Calculated properties

Measurements on YC2 (I4/mmm) find a volume of 13.95 Å³/atom (diffraction). Within DFT-PBEsol, CaC2-type YC₂ is found to have a mean atomic volume of 13.5 Å³ per atom.
monoclinic Zn₂(SO₄)S (space group #4) was studied in DFT-r2SCAN, where its mean atomic volume equals 14.3 Å³ per atom.
Within DFT-r2SCAN, orthorhombic Fe₃AlO₆ (space group #46) is found to have a mean atomic volume of 10.4 Å³ per atom.
Within r2SCAN+rVV10, rhombohedral Tl₂Y₂SnS₅ (space group #160) is found to have a mean atomic volume of 25.7 Å³ per atom.